Calculated properties

crystal	space group	system	functional	remark	result	experiment
K4Np3O12Rb	I4/mmm	-	r2SCAN+U	-	average volume per atom 16.9 Å³/atom	-
Ga3Mg3PdSi2	P-62m	-	r²SCAN	-	worst-axis ρ0λ 25.5 ×10⁻¹⁶ Ω m²	-
rock-salt InSe	Fm-3m	(001) surface, 17.4 Å film	r²SCAN	-	calculated band gap Eg 0.00 eV	bulk InSe (phase not stated): band gap = 1.2 eV (direct, bulk)
C11H12N4	P-1	-	r2SCAN+rVV10	-	stiffness matrix element C45 -1.5 GPa; stiffness matrix element C46 -0.9 GPa; stiffness matrix element C56 1.7 GPa	-
RbBi2CuBr8	P-1	-	r2SCAN+rVV10	-	unsigned quadrupole coupling constant (QCC) of Bi 312 MHz; highest nuclear quadrupole resonance frequency of bismuth 51.8 MHz; Vzz(Cu) -8.15 ×10²¹ V/m²; electric field gradient asymmetry η at the copper nucleus 0.19; unsigned quadrupole coupling constant (QCC) of Cu 43.3 MHz; highest nuclear quadrupole resonance frequency of copper 21.8 MHz	-
Ir2NiSr2	Immm	-	r²SCAN	-	average net Bader charge per Sr atom 1.31 e; average net Bader charge per Ni atom -0.32 e; average net Bader charge per Ir atom -1.15 e	-
thallium (0001)/wurtzite-type beryllium oxide (10−10) stack	-	-	r2SCAN+rVV10	this method failed a lab check: a work of adhesion's change between two substrates	ideal work of separation 0.40 J m-2; W_adh (upper limit 2 × metal surface energy) 0.40 J m-2; wetting angle 99 degrees	-
Co4MnTi5	P4/mmm	-	r²SCAN	-	real part ε1 of the complex permittivity for 633 nm light 14; absorptive part ε2 of the complex permittivity for 633 nm light 24	-
zirconia (110) [Pca21]/indium phosphide (110) [F-43m] heterojunction	-	-	r2SCAN+rVV10 with HSE06 band edges	-	valence-band offset (ZrO2 minus InP) -2.86 eV; conduction-band offset (ZrO2 minus InP) 1.26 eV	-
CCl2N2Sr2	P-3m1	-	PET-MAD-S 1.6 (machine-learned potential)	-	average volume per atom 23.4 Å³/atom	CCl2N2Sr2 (C2/m): volume = 20.98 Å³/atom (diffraction)
CuIr8	I4/mmm	-	r²SCAN	-	worst-axis ρ0λ 8.98 ×10⁻¹⁶ Ω m²	-
Ca2FeSbO6	P21/c	-	PBEsol+DMFT	not the ground state	long-time d-shell moment in the paramagnet (maximum over sites) 4.701 Bohr magnetons; maximum short-time (τ = 0) d-shell moment 4.729 Bohr magnetons	-